Experimental results

Researchers measured VZn2O4 (inverse spinel, Fd-3m, Z = 8) and found that its conventional cell volume is 588.5 Å³, or 10.51 Å³ per atom.
Researchers measured Ba4B2N4O (Cmce, 44 atoms per cell, diffraction) and found that its conventional cell volume is 840.6 Å³, or 19.11 Å³ per atom.
When BaFe2Se3 (Pnma, Z = 4, 300 K, neutron powder diffraction) is measured, the conventional cell volume is 594.6 Å³, or 24.77 Å³ per atom.
Researchers measured Ca3MgSi2O8 (P21/c, 56 atoms per cell, diffraction) and found that its conventional cell volume is 654 Å³, or 11.68 Å³ per atom.
Researchers measured Mn3PtN (Pm-3m, 5 atoms per cell, 295 K) and found that its conventional cell volume is 62.67 Å³, or 12.53 Å³ per atom.
When TiCr2 (C15, Fd-3m, Z = 8) is measured, the conventional cell volume is 342 Å³, or 14.25 Å³ per atom.
When EuZrS3 (Pnma, 20 atoms per cell, 296 K, diffraction) is measured, the conventional cell volume is 445.5 Å³, or 22.28 Å³ per atom.
When YbAl3Pd2 (P6/mmm, 18 atoms per cell, 140 K, diffraction) is measured, the conventional cell volume is 312.9 Å³, or 17.38 Å³ per atom.
Researchers measured NiB2Mo2 (Immm, Z = 2, diffraction) and found that its conventional cell volume is 102.3 Å³, or 10.23 Å³ per atom.
When K (Im-3m, 2 atoms per cell) is measured, the conventional cell volume is 152.6 Å³, or 76.31 Å³ per atom.
When LiIn (Fd-3m, Z = 8, diffraction) is measured, the conventional cell volume is 312.5 Å³, or 19.53 Å³ per atom.
Researchers measured Ca3CoRhO6 (R-3c, hexagonal axes, 66 atoms per cell, 298 K, powder X-ray diffraction) and found that its conventional cell volume is 786.8 Å³, or 11.92 Å³ per atom.